Calculations on Ta4AlGa3B4 [Cm] with DFT (PBEsol) (remark: doubtful: it relaxed to a cell whose proportions differ from the given one's by over 8%) yield a polycrystalline longitudinal sound velocity of 5.684 km/s, a polycrystalline shear wave velocity of 3.279 km/s and a θD from elastic constants of 468.8 K. With DFT (r2SCAN), we obtain for Ce3InS6 [P21212] an average atomic basin volume of cerium from Bader analysis of 19.8 Å^3, an average atomic basin volume of indium from Bader analysis of 15.3 Å^3 and an average atomic basin volume of sulfur from Bader analysis of 26.6 Å^3. With DFT (r2SCAN), we obtain for Be2Zn2STe3 [P-4m2] a computed electronic band gap of 1.81 eV. Calculations on Ba3AgTe2O9 [P-3m1] with DFT (r2SCAN) yield a real dielectric function ε1(633 nm) of 4.6 and an imaginary part of the dielectric function at 633 nm of 2.4. Calculations on Nb10Ge6P [P-31m] with DFT (r2SCAN) yield an average interband contribution to Im(ε) in the 800–2500 nm range of 50. With vdW-DF2, we obtain for GaAl3As2Sb2 [Cm] a ΔEf of -0.41 eV/atom. With DFT (r2SCAN), we obtain for a neutral O vacancy defect (Vac_{O}) in copper(II) molybdate-III (O-rich chemical potentials, position 2i, (x, y, z) = (0.28, 0.95, 0.91)) a defect formation energy without geometry optimisation of 4.17 eV. With DFT (r2SCAN), we obtain for YMgAu2Al2 [P-3m1] a B0 of 94 GPa. With rVV10, we obtain for SnAs2S2Te2 [R3m] a ΔEf of -0.15 eV/atom. Calculations on chalcopyrite AGS [I-42d] with BLYP yield a maximum Gamma-point phonon wavenumber with the LO-TO correction of 340 cm⁻¹. With hybrid DFT (HSE06), we obtain for Sc2MgSe4 [R3m] a computed electronic band gap of 1.44 eV. As measured, Sc2MgSe4 (Fd-3m) has an optical gap of 2.3 eV (a weak edge, below a stronger one near 2.8 eV, at 295 K, from a Tauc plot of absorption, on a powder). Calculations on electrons in CaAgSeF [P4/nmm] with HSE06 + SOC yield a Seebeck coefficient at 900 K and a carrier concentration of 1e+18 cm⁻³ of -484 uV/K, a Seebeck coefficient at 900 K and a carrier concentration of 1e+19 cm⁻³ of -290 uV/K and a Seebeck coefficient at 900 K and a carrier concentration of 1e+20 cm⁻³ of -121 uV/K.